| Compound | Symmetry | Case | Method | Result | experimental value |
|---|---|---|---|---|---|
| SnSiO4 | I41/a | - | PBEsol | lowest zone-center optical phonon frequency (negative if imaginary) 156.8 cm-1; coefficient of linear expansion at room temperature averaged over the three principal axes 6.533 ×10⁻⁶ K⁻¹; thermodynamic Grüneisen parameter γth at room temperature 1.317; isobaric heat capacity Cp at room temperature 102.30 J/(mol K); S at 298.15 K 87.54 J/(mol K) | - |
| Cs5At4Cl | P4/mmm | element: Cl | r2SCAN+rVV10, harmonic | high-to-low edge ratio of the lowest-lying vibrational band gap at the r2SCAN level (1 if no gap opens) 1; zero-point energy EZP from r2SCAN phonons 9.5 meV per atom; r2SCAN vibrational entropy at 298 K 616 J/(mol K); Cl phonon band center from r2SCAN 80 cm-1; chlorine mean force constant ⟨F⟩ calculated with r2SCAN 14 N/m | - |
| HfRhSb | P63mc | element: Sb | PBEsol, harmonic | top-to-bottom frequency ratio of the lowest-lying gap in the PBEsol phonon spectrum (1 when there is no gap) 1.08; ZPE (PBEsol) 26.4 meV per atom; PBEsol vibrational entropy S_vib at 298 K 110.7 J/(mol K); PBEsol antimony phonon band center 157 cm-1; average force constant of the Sb atoms from DFT-PBEsol 198 N/m | - |
| iron(II) oxide (FeO) | R-3m | - | a learned potential, harmonic, at constant volume, on a structure that the potential relaxed and DFT didn't | harmonic phonon heat capacity at 298 K calculated with a machine-learned potential 40.8 J/(mol K) | FeO (Fm-3m): heat capacity = 51.1 J/(mol K) (298 K) |
| KLiSe | P4/nmm | - | PBEsol | S at 298.15 K 101.91 J/(mol K) | - |
| AlB2-type zirconium diboride (ZrB2) | - | - | PBEsol | coefficient of linear expansion at room temperature averaged over the three principal axes 4.655 ×10⁻⁶ K⁻¹; thermodynamic Grüneisen parameter γth at room temperature 1.325; isobaric heat capacity Cp at room temperature 48.18 J/(mol K); S at 298.15 K 34.92 J/(mol K) | linear thermal expansion coefficient = 5.9 10⁻⁶/K (AlB2 type (C32), ceramic), heat capacity = 48.6 J/(mol K) (298 K), standard entropy = 35.9 J/(mol K) (298 K) |
| ScPdSn | P-62c | - | a learned potential, quasi-harmonic to first order, at constant pressure, on a structure that the potential relaxed and DFT didn't | heat capacity at constant pressure at 300 K by a learned potential 72.9 J/(mol K) | - |
| olivine-type NaLuSiO4 | - | - | r2SCAN, quasi-harmonic to first order, at constant pressure, with the electrons' part, if any | r2SCAN isobaric heat capacity at room temperature 127.4 J/(mol K) | - |
| MgCuSn | P4/nmm | - | PET-MAD, harmonic (on a structure that the potential relaxed and DFT didn't) | first phononic band gap edge ratio from a machine-learned interatomic potential (upper/lower, 1 when there is no gap) 1.13; vibrational zero-point energy calculated with a machine learning force field 26.6 meV per atom; MLIP vibrational entropy S_vib at 298 K 114.6 J/(mol K); harmonic phonon heat capacity at 298 K calculated with a machine-learned potential 71.4 J/(mol K) | - |
| In4As3Sb | P3m1 | - | PBEsol | S at 298.15 K 328.08 J/(mol K) | - |
| hexagonal cobalt(II) selenide (CoSe) | - | double counting: fixed, kelvin: 600 | PBEsol+DMFT at 600 K with a fixed double counting | spectral weight on magnetic ions normalised to the total at the poorer edge of the DMFT energy gap, assigned 0 if there is no gap or a broad band sets it 0.0 %; electronic heat capacity coefficient by DMFT 14.8 mJ/(mol K²) | - |
| zinc tin nitride (ZnSnN2) | Pmc21 | temperature: 300 | self-consistent phonons (a learned potential corrected by r2SCAN, on DFT's structure as the potential relaxed it when warm) | vibrational entropy at room temperature from SCPH with an r2SCAN-corrected machine-learning potential 81.2 J/(mol K); temperature above which the structure is dynamically stable by SCPH with a machine-learning potential corrected to r2SCAN 0.0 K | - |
| ScTiN2 | R-3m | - | PBEsol, harmonic | top-to-bottom frequency ratio of the lowest-lying gap in the PBEsol phonon spectrum (1 when there is no gap) 1.12; ZPE (PBEsol) 74.1 meV per atom; PBEsol vibrational entropy S_vib at 298 K 57.2 J/(mol K) | - |
| half-Heusler HfIrSb | - | - | r2SCAN, harmonic | high-to-low edge ratio of the lowest-lying vibrational band gap at the r2SCAN level (1 if no gap opens) 1; zero-point energy EZP from r2SCAN phonons 26.8 meV per atom; r2SCAN vibrational entropy at 298 K 107.4 J/(mol K) | - |
| Pd2Sn | Pnma | - | a learned potential, quasi-harmonic to first order, at constant pressure, on a structure that the potential relaxed and DFT didn't | heat capacity at constant pressure at 300 K by a learned potential 74.1 J/(mol K) | - |
| BeCdSeTe | Pmm2 | - | PET-OMAD-S (machine-learned potential) | lowest zone-center optical phonon frequency (negative if imaginary) 64.31 cm-1; coefficient of linear expansion at room temperature averaged over the three principal axes 7.946 ×10⁻⁶ K⁻¹; thermodynamic Grüneisen parameter γth at room temperature 0.864; isobaric heat capacity Cp at room temperature 91.08 J/(mol K); S at 298.15 K 139.64 J/(mol K) | - |
| YAg2 | I4/mmm | - | PBEsol | lowest zone-center optical phonon frequency (negative if imaginary) 108.9 cm-1; coefficient of linear expansion at room temperature averaged over the three principal axes 14.60 ×10⁻⁶ K⁻¹; linear thermal expansion coefficient perpendicular to the c axis at room temperature 15.87 ×10⁻⁶ K⁻¹; linear thermal expansion coefficient parallel to the c axis at room temperature 12.07 ×10⁻⁶ K⁻¹; thermodynamic Grüneisen parameter γth at room temperature 1.919; isobaric heat capacity Cp at room temperature 75.60 J/(mol K) | - |
| NaNbOBr4 | P1 | - | r2SCAN+rVV10, harmonic | zero-point energy EZP from r2SCAN phonons 32.1 meV per atom; r2SCAN vibrational entropy at 298 K 270.9 J/(mol K); lattice specific heat at 298 K in the harmonic approximation (r2SCAN) 161.0 J/(mol K) | - |
| ScZrN2 | R-3m | - | PBEsol, quasi-harmonic to first order, at constant pressure, with the electrons' part, if any | heat capacity at constant pressure at 300 K by PBEsol 78.4 J/(mol K) | - |
| w-boron nitride (BN) | - | - | PBE | lowest zone-center optical phonon frequency (negative if imaginary) 472.2 cm-1; coefficient of linear expansion at room temperature averaged over the three principal axes 1.823 ×10⁻⁶ K⁻¹; linear thermal expansion coefficient perpendicular to the c axis at room temperature 1.799 ×10⁻⁶ K⁻¹; linear thermal expansion coefficient parallel to the c axis at room temperature 1.871 ×10⁻⁶ K⁻¹; thermodynamic Grüneisen parameter γth at room temperature 0.875; isobaric heat capacity Cp at room temperature 16.704 J/(mol K) | linear thermal expansion coefficient = 2.7 10⁻⁶/K (wurtzite (w-BN)), linear thermal expansion coefficient = 2.3 10⁻⁶/K (wurtzite, in the basal plane, 300 K), linear thermal expansion coefficient = 2.7 10⁻⁶/K (wurtzite, along c, 300 K), heat capacity = 16.45 J/(mol K) (w-BN, wurtzite, 298.15 K, adiabatic calorimetry) |
| tungsten (W) | Im-3m | - | PBEsol | coefficient of linear expansion at room temperature averaged over the three principal axes 4.399 ×10⁻⁶ K⁻¹; thermodynamic Grüneisen parameter γth at room temperature 1.700; isobaric heat capacity Cp at room temperature 24.18 J/(mol K); S at 298.15 K 32.95 J/(mol K) | linear thermal expansion coefficient = 4.3 10⁻⁶/K (fibre), Grüneisen parameter = 1.62 (bcc, 298 K, from expansion, compressibility and heat capacity), heat capacity = 24.3 J/(mol K) (298.15 K, evaluated compilation), standard entropy = 7.8 cal/(mol K) (Na type (bcc), 298 K) |
| LiCdSb | F-43m | - | r2SCAN+rVV10, harmonic | r2SCAN vibrational entropy at 298 K 114.9 J/(mol K); lowest r2SCAN phonon frequency at zone-boundary points q = G/2 (negative if imaginary) 34 cm-1; largest vibrational wavenumber at the Brillouin-zone centre (r2SCAN, LO shift omitted) 245 cm-1; mean vibrational frequency from the r²SCAN functional 149 cm-1; zero-point energy EZP from r2SCAN phonons 27.7 meV per atom; high-to-low edge ratio of the lowest-lying vibrational band gap at the r2SCAN level (1 if no gap opens) 1.08 | - |
| KAu2Si2 | I4/mmm | - | PBEsol, quasi-harmonic to first order, at constant pressure, with the electrons' part, if any | heat capacity at constant pressure at 300 K by PBEsol 123.5 J/(mol K) | - |
| KAg2F2 | R-3m | element: Ag | PBEsol, harmonic | top-to-bottom frequency ratio of the lowest-lying gap in the PBEsol phonon spectrum (1 when there is no gap) 1; ZPE (PBEsol) 27.1 meV per atom; PBEsol vibrational entropy S_vib at 298 K 197.0 J/(mol K); harmonic Cv(298 K) from PBEsol 118.5 J/(mol K); PBEsol silver phonon band center 87 cm-1; DFT-PBEsol per-axis ⟨u²⟩^(1/2) of Ag at T = 298 K 0.173 Å | - |
| Li2Hf3O7 | P63 | - | r2SCAN, harmonic | high-to-low edge ratio of the lowest-lying vibrational band gap at the r2SCAN level (1 if no gap opens) 1.07; zero-point energy EZP from r2SCAN phonons 69.1 meV per atom; r2SCAN vibrational entropy at 298 K 217 J/(mol K) | - |
| NiAs-type NiPb | - | - | PBEsol, quasi-harmonic to first order, at constant pressure, with the electrons' part, if any | heat capacity at constant pressure at 300 K by PBEsol 50.2 J/(mol K) | - |
| ScGaN2 | R-3m | - | PBEsol | lowest zone-center optical phonon frequency (negative if imaginary) 134.7 cm-1; coefficient of linear expansion at room temperature averaged over the three principal axes 9.786 ×10⁻⁶ K⁻¹; linear thermal expansion coefficient perpendicular to the c axis at room temperature 9.357 ×10⁻⁶ K⁻¹; linear thermal expansion coefficient parallel to the c axis at room temperature 10.64 ×10⁻⁶ K⁻¹; thermodynamic Grüneisen parameter γth at room temperature 2.053; isobaric heat capacity Cp at room temperature 79.12 J/(mol K) | - |
| MgHgZnTe3 | P3m1 | - | PBEsol | lowest zone-center optical phonon frequency (negative if imaginary) 20.59 cm-1; coefficient of linear expansion at room temperature averaged over the three principal axes 5.335 ×10⁻⁶ K⁻¹; thermodynamic Grüneisen parameter γth at room temperature 0.535; isobaric heat capacity Cp at room temperature 144.48 J/(mol K); S at 298.15 K 268.38 J/(mol K) | - |
| O3-potassium chromite (KCrO2) | - | - | harmonic phonons (r2SCAN+U, with PBE+U's Born charges) | vibrational contribution to the entropy at T = 298 K from r2SCAN with a Hubbard U correction 72.8 J/(mol K); ratio of upper to lower edge of the lowest phonon band gap (r2SCAN+U, 1 if no gap) 1.06; imaginary soft-mode frequency from r2SCAN with a Hubbard U correction (most negative value, 0 if none) 0 cm-1; ⟨ωph⟩ (r2SCAN+U) 341 cm-1; phonon ω_max (r2SCAN+U) 621 cm-1; phonon zero-point energy EZP from r2SCAN with a Hubbard U correction 63.5 meV per atom | - |
| Ni3CoO6 | R3 | - | PBEsol, harmonic | top-to-bottom frequency ratio of the lowest-lying gap in the PBEsol phonon spectrum (1 when there is no gap) 1.04; ZPE (PBEsol) 73.8 meV per atom; PBEsol vibrational entropy S_vib at 298 K 148 J/(mol K); harmonic Cv(298 K) from PBEsol 183 J/(mol K) | - |
| sodium tetrafluoroberyllate (Na2BeF4) | C2/c | - | a learned potential, harmonic, on a structure that the potential relaxed and DFT didn't | first phononic band gap edge ratio from a machine-learned interatomic potential (upper/lower, 1 when there is no gap) 1.11; vibrational zero-point energy calculated with a machine learning force field 61.2 meV per atom; MLIP vibrational entropy S_vib at 298 K 163.8 J/(mol K) | - |
| Ca4U2O9 | Cc | - | r2SCAN, quasi-harmonic to first order, at constant pressure, with the electrons' part, if any | r2SCAN isobaric heat capacity at room temperature 312 J/(mol K) | - |